{"formula": "Pt7Cu", "sg": "Fm-3m", "case": "+1% uniaxial strain along [111]", "xc": "PBEsol", "cell volume per atom [Å^3/atom]": 14.7, "expt.": "unstrained Pt7Cu (Fm-3m): volume = 14.77 Å³/atom (diffraction)"}
{"formula": "V3O7 (trivanadium heptoxide)", "sg": "Pmmn", "xc": "r²SCAN+U+rVV10", "cell volume per atom [Å^3/atom]": 12.1}
{"formula": "PrPtIn", "sg": "P-62m", "xc": "r²SCAN", "cell volume per atom [Å^3/atom]": 23.4}
{"formula": "SrNiAuGa2", "sg": "P4/nmm", "xc": "r²SCAN", "cell volume per atom [Å^3/atom]": 19.6}